beta-lanthanum | r²SCAN+D4 | atomic volume: 36.7 Å³/atom; vs experimental value: volume = 37.30 Å³/atom (diffraction)
GaAl2N3 (P-3m1) | PBEsol | cell parameter a: 2.905 Å | c-axis length: 7.121 Å | D_calc: 5.288 g cm⁻³ | mean nearest-neighbour (NN) spacing: 2.043 Å
cotunnite-type lead(II) bromide | HSE06+D3 | atomic volume: 29.4 Å³/atom; vs experimental value: volume = 30.32 Å³/atom (diffraction)
Ca3In2Si3O12 (Ia-3d) | r²SCAN, of the electrons alone, at long wavelengths | real part of the refractive index: 1.797 | refractive index anisotropy (Δn): 0.000; vs experimental value: refractive index = 1.775 (at 589 nm)
ZnBe₂N₂ (R3m) | r²SCAN | net spin moment: 0.00 μB/atom
MoAg (Pmma) | PBEsol | atomic volume: 15.8 Å³/atom
IrPtSi₂ (P4/mmm) | PBEsol (remark: without LO-TO splitting) | highest optical phonon frequency at Γ: 384 cm⁻¹
Sr₂Mg₃CdAs₄ (Cm) | r²SCAN+rVV10 | E_form: -1.07 eV atom⁻¹